Calculated properties

Compound & Symmetry & Case & Theory & Remark & Result & experiment \\
\hline
MAX-phase Ti$_{2}$GaC & - & - & r²SCAN-L & - & near-Fermi-level density of states (DOS, window half-width ≈ 0.4 eV) 0.388 states/eV per atom & - \\
cubic tin ditelluride & Pa$\bar{3}$, no. 205 & ε$_{biax}$ = +3% in the (111) plane, all other strains zero & BLYP & doubtful & near-Fermi-level density of states (DOS, window half-width ≈ 0.4 eV) 0.411 states/eV per atom & - \\
AuAg4In & P2/m & - & N12 & - & near-Fermi-level density of states (DOS, window half-width ≈ 0.4 eV) 0.308 states/eV per atom & - \\
TiAu3Zn2 & P4/mmm & Li substituting for Zn, 1 in 8 & HSE06 & - & near-Fermi-level density of states (DOS, window half-width ≈ 0.4 eV) 0.339 states/eV per atom; near-E$_{F}$ spin polarization 9.94 %; total spin magnetic moment of the cell 4.625 μ_B; largest atomic spin magnetic moment 0.971 μ_B & - \\
hexagonal WRh$_{3}$ & P6$_{3}$/mmc, no. 194 & - & MS1 & - & near-Fermi-level density of states (DOS, window half-width ≈ 0.4 eV) 0.677 states/eV per atom & - \\
magnesiocoulsonite (MgV$_{2}$O$_{4}$) & - & - & LDA (VWN) & not the ground state & near-Fermi-level density of states (DOS, window half-width ≈ 0.4 eV) 0.712 states/eV per atom; near-E$_{F}$ spin polarization 61.98 %; largest atomic spin magnetic moment 1.435 μ_B & ordered moment = 0.47 μB (for V, the component along c, at a low temperature, by neutron diffraction, on a single crystal) \\
211 MAX phase vanadium aluminum carbide & - & Hf replacing vanadium, 1-in-16 replacement & HSE06 & - & near-Fermi-level density of states (DOS, window half-width ≈ 0.4 eV) 0.392 states/eV per atom & - \\
tetragonal LaCo$_{2}$BP & I4mm, no. 107 & K replacing La, 1-in-5 replacement & MS-B86bl & - & near-Fermi-level density of states (DOS, window half-width ≈ 0.4 eV) 0.502 states/eV per atom & - \\
VMo2TaS8 & P3m1 & - & rVV10 & doubtful & near-Fermi-level density of states (DOS, window half-width ≈ 0.4 eV) 0.288 states/eV per atom; near-E$_{F}$ spin polarization -17.08 % & - \\
cubic Ni$_{3}$Sb & Pm$\bar{3}$m, no. 221 & - & r²SCAN & - & near-Fermi-level density of states (DOS, window half-width ≈ 0.4 eV) 0.757 states/eV per atom & - \\
cubic Mo$_{3}$Ni & Pm$\bar{3}$n, no. 223 & neutral vacancy on the Mo sublattice, 32-atom simulation cell & PBEsol & - & near-Fermi-level density of states (DOS, window half-width ≈ 0.4 eV) 1.070 states/eV per atom & - \\
tetragonal TaWV$_{2}$Ge$_{2}$ & P4mm, no. 99 & - & mBEEF & - & near-Fermi-level density of states (DOS, window half-width ≈ 0.4 eV) 0.623 states/eV per atom & - \\
AgCu2I4 & P-42m & neutral I vacancy, 28-atom cell & r²SCAN & - & near-Fermi-level density of states (DOS, window half-width ≈ 0.4 eV) 0.698 states/eV per atom & - \\
hexagonal Ba$_{5}$Al$_{6}$ & P$\bar{6}$m2, no. 187 & - & LDA & - & near-Fermi-level density of states (DOS, window half-width ≈ 0.4 eV) 0.704 states/eV per atom & - \\
tetragonal ordered W$_{0.75}$Mo$_{0.25}$Si$_{2}$ & P4/mmm, no. 123 & neutral antisite Mo on the W sublattice (site 2 of 2), 48-atom simulation cell & BEEF-vdW & - & near-Fermi-level density of states (DOS, window half-width ≈ 0.4 eV) 0.126 states/eV per atom & - \\
tetragonal Pt$_{2}$CuAl$_{2}$ & P4/mbm, no. 127 & Au replacing Pt, 1-in-12 replacement & HSE06 & - & near-Fermi-level density of states (DOS, window half-width ≈ 0.4 eV) 0.193 states/eV per atom & - \\
tetragonal Ca$_{2}$Pd$_{2}$Cu$_{4}$P$_{5}$ & I4/mmm, no. 139 & - & r²SCAN+SOC & - & near-Fermi-level density of states (DOS, window half-width ≈ 0.4 eV) 0.279 states/eV per atom & - \\
tetragonal Pt$_{5}$Au & P4/mmm, no. 123 & Ni replacing Pt (site 3 of 3), doped with 5% nickel & r²SCAN & doubtful & near-Fermi-level density of states (DOS, window half-width ≈ 0.4 eV) 1.193 states/eV per atom & - \\
hexagonal NiCo$_{5}$Ge$_{3}$ & P6$_{3}$/mcm, no. 193 & P = 6 GPa & r²SCAN & - & near-Fermi-level density of states (DOS, window half-width ≈ 0.4 eV) 0.746 states/eV per atom; near-E$_{F}$ spin polarization -10.96 %; largest atomic spin magnetic moment 1.329 μ_B & - \\
orthorhombic TiNbWO$_{8}$ & Amm2, no. 38 & - & PBEsol & - & near-Fermi-level density of states (DOS, window half-width ≈ 0.4 eV) 0.468 states/eV per atom; near-E$_{F}$ spin polarization -36.08 %; largest atomic spin magnetic moment 0.274 μ_B & - \\
tetragonal La$_{2}$MnIr$_{3}$P$_{4}$ & P$\bar{4}$m2, no. 115 & - & mBEEF & - & near-Fermi-level density of states (DOS, window half-width ≈ 0.4 eV) 0.469 states/eV per atom & - \\
monoclinic NbV$_{2}$S$_{6}$ & Cm, no. 8 & - & PBEsol & - & near-Fermi-level density of states (DOS, window half-width ≈ 0.4 eV) 0.518 states/eV per atom; near-E$_{F}$ spin polarization -20.74 %; largest atomic spin magnetic moment 1.046 μ_B & - \\
orthorhombic Hf$_{4}$Bi$_{3}$Sb$_{5}$ & Fmm2, no. 42 & - & PBEsol & doubtful & near-Fermi-level density of states (DOS, window half-width ≈ 0.4 eV) 0.359 states/eV per atom & - \\
tetragonal La$_{4}$RhPd & P4/mcc, no. 124 & neutral vacancy on the Pd sublattice, 24-atom simulation cell & PBEsol & - & near-Fermi-level density of states (DOS, window half-width ≈ 0.4 eV) 1.293 states/eV per atom & - \\
hexagonal Ti$_{4}$AlSiN$_{2}$ & P$\bar{6}$m2, no. 187 & - & HSE06 & - & near-Fermi-level density of states (DOS, window half-width ≈ 0.4 eV) 0.339 states/eV per atom & - \\
fluorite protactinium dioxide & - & Zr replacing Pa, 1-in-8 replacement & PBEsol & - & near-Fermi-level density of states (DOS, window half-width ≈ 0.4 eV) 0.948 states/eV per atom & - \\
Sc3Pt2Al & Immm & - & AM05 & - & near-Fermi-level density of states (DOS, window half-width ≈ 0.4 eV) 0.636 states/eV per atom & - \\
Au3Ag6In2 & C2/m & - & AM05 & - & near-Fermi-level density of states (DOS, window half-width ≈ 0.4 eV) 0.274 states/eV per atom & - \\
orthorhombic Sc$_{2}$IrInO$_{8}$ & Cmmm, no. 65 & neutral antisite Ir on the Sc sublattice, 24-atom simulation cell & HSEsol & - & near-Fermi-level density of states (DOS, window half-width ≈ 0.4 eV) 0.230 states/eV per atom & - \\
Ag2In6Sn & Cm & neutral C interstitial, 27-atom cell & r²SCAN+SOC & - & near-Fermi-level density of states (DOS, window half-width ≈ 0.4 eV) 0.386 states/eV per atom & - \\
tetragonal Mg$_{5}$Zn & P4/mmm, no. 123 & neutral vacancy on the Mg sublattice (site 2 of 3), 54-atom simulation cell & LDA & - & near-Fermi-level density of states (DOS, window half-width ≈ 0.4 eV) 0.394 states/eV per atom & - \\
tetragonal La$_{3}$V$_{2}$O$_{7}$ & I4/mmm, no. 139 & - & HSE06 & not the ground state & near-Fermi-level density of states (DOS, window half-width ≈ 0.4 eV) 0.107 states/eV per atom; near-E$_{F}$ spin polarization 65.33 % & - \\